Calculations on Lu2ZnSe4 (Fd-3m) with r²SCAN+rVV10 yield a mass density of 6.86 g/cm3, an E_hull (compound itself excluded from the hull) of 29 meV atom⁻¹ and a cohesive energy (E_coh) of 4.80 eV per atom.
With r2SCAN, we obtain for NaBiTi2O6 (Pc) a mass density of 5.96 g/cm3, an E_hull (compound itself excluded from the hull) of 8 meV atom⁻¹ and a cohesive energy (E_coh) of 5.62 eV per atom. Measurements on Na0.5Bi0.5TiO3 (alloy, rhombohedral perovskite, R3c) find a density of 6.01 g/cm³ (ceramic, X-ray density, powder XRD Rietveld).
Calculations on Zr4In5N3 (P-3m1) with r2SCAN yield a mass density of 7.40 g/cm3, a cohesive energy (E_coh) of 5.13 eV per atom and a total DOS at the Fermi energy of 0.31 per eV per atom.
Calculations on ReMn2 (P63/mmc) with PBE yield a mass density of 13.72 g/cm3, a cohesive energy (E_coh) of 5.34 eV per atom and a total DOS at the Fermi energy of 0.57 per eV per atom.
With r2SCAN, we obtain for MnOs (P63/mmc) a mass density of 14.99 g/cm3, a cohesive energy (E_coh) of 5.70 eV per atom and a total DOS at the Fermi energy of 0.774 per eV per atom.
With PBEsol, we obtain for NiCuSn (P3m1) a mass density of 8.724 g/cm3, an average nearest-neighbor distance of 2.492 Å, a unit-cell parameter a of 3.053 Å, a lattice constant c of 5.680 Å and an average nearest-neighbor distance at the 12-coordinate Sn site of 2.858 Å.
Calculations on GaRuO4 (P2/c) with r2SCAN yield a mass density of 6.39 g/cm3, an E_hull (compound itself excluded from the hull) of 20 meV atom⁻¹ and a cohesive energy (E_coh) of 4.87 eV per atom.
With PBE, we obtain for Hf2SbS5Br (P21/m) a mass density of 4.16 g/cm3, an E_hull (compound itself excluded from the hull) of 23 meV atom⁻¹ and a cohesive energy (E_coh) of 4.76 eV per atom.
With r2SCAN, we obtain for SrPbLuTaO6 (R3) a mass density of 8.82 g/cm3, an E_hull (compound itself excluded from the hull) of 13 meV atom⁻¹ and a cohesive energy (E_coh) of 6.43 eV per atom.
With PBEsol, we obtain for ordered In0.25Al0.75P (P-43m) a mass density of 3.076 g/cm3, an average nearest-neighbor distance of 2.395 Å, a unit-cell parameter a of 5.567 Å and an average nearest-neighbor distance at the 4-coordinate P site of 2.412 Å.
Calculations on CaCu5-type LaCu5 (P6/mmm) with PBEsol yield a mass density of 8.315 g/cm3, an average nearest-neighbor distance of 2.578 Å, a unit-cell parameter a of 5.094 Å, a lattice constant c of 4.058 Å and an average nearest-neighbor distance at the 18-coordinate La site of 3.151 Å. Measurements on it find a = 5.17, c = 4.12 Å (Zn5Ca type).
With r2SCAN, we obtain for Ba2AsI (R-3m) a mass density of 4.68 g/cm3 and a cohesive energy (E_coh) of 3.81 eV per atom.
With r²SCAN+rVV10, we obtain for Cs2KAlAs2 (Ibam) a mass density of 3.97 g/cm3, an E_hull (compound itself excluded from the hull) of -21 meV atom⁻¹ and a cohesive energy (E_coh) of 2.76 eV per atom.
With r2SCAN, we obtain for Ba3HfTi2O9 (P63/mmc) a mass density of 6.62 g/cm3, an E_hull (compound itself excluded from the hull) of 6 meV atom⁻¹ and a cohesive energy (E_coh) of 6.64 eV per atom.
Calculations on YBiO2Br2 (P4/nmm) with r²SCAN+rVV10 yield a mass density of 6.61 g/cm3, an E_hull (compound itself excluded from the hull) of 3 meV atom⁻¹ and a cohesive energy (E_coh) of 4.87 eV per atom.
Calculations on wurtzite CoO (P63mc) with r²SCAN+U yield a mass density of 5.21 g/cm3 and an E_hull (compound itself excluded from the hull) of -79 meV atom⁻¹. In the lab, CoO (NaCl structure, Fm-3m) shows a density of 6.438 g/cm³.
Calculations on TaRe2B6 (Cmcm) with r2SCAN yield a mass density of 12.08 g/cm3, a cohesive energy (E_coh) of 7.13 eV per atom and a total DOS at the Fermi energy of 0.24 per eV per atom.
With PBEsol, we obtain for NiBiSe (P213) a mass density of 9.897 g/cm3, an average nearest-neighbor distance of 2.509 Å, a unit-cell parameter a of 6.150 Å and an average nearest-neighbor distance at the 6-coordinate Ni site of 2.544 Å. Experiment gives it a = 6.214 Å.
Calculations on Eu3Ga2 (C2/c) with r2SCAN yield a mass density of 6.93 g/cm3, an E_hull (compound itself excluded from the hull) of -19 meV atom⁻¹, a cohesive energy (E_coh) of 2.91 eV per atom and a total DOS at the Fermi energy of 0.87 per eV per atom.
With r2SCAN, we obtain for NaAg2As2 (I4/mmm) a mass density of 6.11 g/cm3, an E_hull (compound itself excluded from the hull) of 46 meV atom⁻¹, a cohesive energy (E_coh) of 2.70 eV per atom and a total DOS at the Fermi energy of 0.21 per eV per atom.
Calculations on Ni5In3 (Cmcm) with r2SCAN yield a mass density of 9.27 g/cm3, a cohesive energy (E_coh) of 3.92 eV per atom and a total DOS at the Fermi energy of 0.451 per eV per atom.
Calculations on CsTlF4 (P4/mmm) with PBE yield a mass density of 5.00 g/cm3, an E_hull (compound itself excluded from the hull) of 43 meV atom⁻¹ and a cohesive energy (E_coh) of 3.38 eV per atom. Experiment gives CsTlF4 (Pca21) a density of 5.86 g/cm³ (X-ray).
Calculations on Ra2NiCl6 (Fm-3m) with r²SCAN+rVV10 yield a mass density of 5.31 g/cm3, an E_hull (compound itself excluded from the hull) of -16 meV atom⁻¹ and a cohesive energy (E_coh) of 4.17 eV per atom.
With PBE, we obtain for K2LiGaAs2 (Ibam) a mass density of 3.27 g/cm3 and a cohesive energy (E_coh) of 2.56 eV per atom.